Calculated properties

crystal	symmetry	theory	result	measured
CaF2 (111) [Fm-3m]/La2O3 (0001) [P-3m1]	-	r²SCAN+rVV10 with HSE06 band edges	VBO (CaF2 relative to La2O3) -2.53 eV; CBO (CaF2 relative to La2O3) 1.69 eV	-
corundum-type In2O3	R-3c, #167	r2SCAN	shear elastic modulus 68.5 GPa; E-modulus 182 GPa; Poisson's coefficient ν 0.33; ρ_calc 7.23 g/cc; K 173 GPa; universal anisotropy 0.14	density = 7.31 g/cm³ (rhombohedral, calculated from the unit cell), bulk modulus = 176 GPa (powder, room-temperature X-ray diffraction in a diamond anvil cell); In2O3 (phase not stated): Young's modulus = 160.03 GPa (film, 298 K, crystallised by plasma bombardment at -800 V bias, on glass, 30 nm indentation depth, nanoindentation)